Computed values

V2OSe2 [I4/mmm] / r2SCAN+rVV10 / largest site-resolved magnetic moment 1.25 μ_B / magnetization 0.00 T / energetic preference for ferromagnetism over the lowest-lying alternative ordering -36 meV per magnetic atom
monoclinic BiMnO₃ [No. 15] / r2SCAN+U / largest site-resolved magnetic moment 4.01 μ_B / magnetization 0.76 T / energetic preference for ferromagnetism over the lowest-lying alternative ordering 49.6 meV per magnetic atom [measured: saturation moment per atom = 0.784 μB (monoclinic distorted perovskite, magnetization); BiMnO3 (monoclinic perovskite, C2): ordered moment = 3.2 μB (for Mn, 20 K, neutron powder diffraction)]
tetragonal ZnMn₄O₅ (zinc manganese oxide) [No. 82] / PBE+U / largest site-resolved magnetic moment 4.04 μ_B / magnetization 0.00 T / energetic preference for ferromagnetism over the lowest-lying alternative ordering -111 meV per magnetic atom
Y3Br4 [P21/m] / r2SCAN+rVV10 (remark: the magnetic order is undecided) / largest site-resolved magnetic moment 0.17 μ_B / magnetization 0.00 T / energetic preference for ferromagnetism over the lowest-lying alternative ordering 0.0 meV per magnetic atom
orthorhombic Sr₄Mn₄O₁₁ (strontium manganese oxide) [No. 65] / r2SCAN+U / largest site-resolved magnetic moment 3.06 μ_B / magnetization 0.72 T / unsigned degree of spin polarisation at E_F 100 % / energetic preference for ferromagnetism over the lowest-lying alternative ordering 27 meV per magnetic atom
Eu2Pd5Cu [P4/mmm] / r²SCAN / largest site-resolved magnetic moment 6.52 μ_B / magnetization 0.00 T / unsigned degree of spin polarisation at E_F 0.0 % / energetic preference for ferromagnetism over the lowest-lying alternative ordering -17 meV per magnetic atom
La4URu2 [C2/c] / r²SCAN / largest site-resolved magnetic moment 0.98 μ_B / magnetization 0.00 T / unsigned degree of spin polarisation at E_F 0.0 % / energetic preference for ferromagnetism over the lowest-lying alternative ordering -4.9 meV per magnetic atom
rhombohedral NiFe₂TcO₆ (nickel iron technetium oxide) [No. 155] / r2SCAN+U / largest site-resolved magnetic moment 3.89 μ_B / magnetization 0.23 T / energetic preference for ferromagnetism over the lowest-lying alternative ordering -211 meV per magnetic atom
NaW2O6 [I4mm] / r2SCAN+U (remark: the magnetic order is undecided) / largest site-resolved magnetic moment 0.49 μ_B / magnetization 0.06 T / unsigned degree of spin polarisation at E_F 41 % / energetic preference for ferromagnetism over the lowest-lying alternative ordering 0.0 meV per magnetic atom
orthorhombic Eu₂Co₃RuP₄ (europium cobalt ruthenium phosphide) [No. 21] / r²SCAN / largest site-resolved magnetic moment 6.77 μ_B / magnetization 1.10 T / unsigned degree of spin polarisation at E_F 34 % / energetic preference for ferromagnetism over the lowest-lying alternative ordering 13 meV per magnetic atom
U2BC2 [Cmcm] / r²SCAN / largest site-resolved magnetic moment 1.40 μ_B / magnetization 0.00 T / unsigned degree of spin polarisation at E_F 0.0 %
Gd6N3Cl4F5 [P-4m2] / r²SCAN / largest site-resolved magnetic moment 6.86 μ_B / magnetization 0.00 T / energetic preference for ferromagnetism over the lowest-lying alternative ordering -2 meV per magnetic atom
tetragonal CaTc₂Si₂ (calcium technetium silicide) [No. 139] / r²SCAN / largest site-resolved magnetic moment 0.74 μ_B / magnetization 0.00 T / unsigned degree of spin polarisation at E_F 0.0 % / energetic preference for ferromagnetism over the lowest-lying alternative ordering -7 meV per magnetic atom
tetragonal NiTeO₄ [No. 109] / r2SCAN+U / largest site-resolved magnetic moment 1.68 μ_B / magnetization 0.00 T
hexagonal KVCl₃ (potassium vanadium chloride) [No. 194] / r²SCAN / largest site-resolved magnetic moment 2.38 μ_B / magnetization 0.00 T / energetic preference for ferromagnetism over the lowest-lying alternative ordering -159 meV per magnetic atom
KHfS2 [P63/mmc] / PBE / largest site-resolved magnetic moment 0.14 μ_B / magnetization 0.05 T / unsigned degree of spin polarisation at E_F 30 % / energetic preference for ferromagnetism over the lowest-lying alternative ordering 2 meV per magnetic atom